Simulation summary

formula & symmetry & system & functional & V/N [Å^3/atom] & experiment \\
\hline
F1 Ga1 Mo1 O4 & P4/nmm & at 4 GPa & GGA-PBEsol & 12.6 & - \\
Ag1 Sc2 Sn1 & Fm3̄m & - & r²SCAN & 21.2 & - \\
Ge1 O8 Si3 & P3₂21 & - & r²SCAN & 12.8 & - \\
Fe1 Mn1 Pt1 Ti1 & F4̄3m & +1.5% biaxial strain in the (001) plane & rVV10 & 14.3 & - \\
Ge2 W1 & I4/mmm & +3.6% biaxial strain in the (001) plane & WC & 15.8 & - \\
Ba2 Co1 N2 & I4/mmm & - & r²SCAN & 22.0 & - \\
Mn1 N2 W1 & P6₃/mmc & - & r²SCAN & 10.1 & - \\
Al1 In1 La2 & P4/mmm & - & r²SCAN & 29.3 & - \\
Ba2CaWO6 & C2/m & - & r²SCAN-L & 14.9 & Ba2CaWO6 (I4/m): volume 14.81 Å³/atom (diffraction) \\
C6 Hf1 Ta5 & C2/m & - & r²SCAN & 11.3 & - \\
Al1 As2 B2 P1 & Imm2 & -2% uniaxial strain along [010] & GGA-PBEsol & 15.5 & - \\
In1 Sb1 Sn1 & F4̄3m & - & PBEsol+D3 & 29.1 & - \\
SrYAuSTe2 & Cmcm & - & GGA-PBEsol & 26.4 & - \\
Au1 Cu1 Mg1 Pd1 & Pmmm & - & r²SCAN & 14.9 & - \\
Br3F & Cmc21 & at 2 GPa & r²SCAN+D4 & 24.4 & - \\
Li4 O5 U1 & I4/m & +1.5% biaxial strain in the (001) plane & r²SCAN+rVV10+SOC & 10.0 & - \\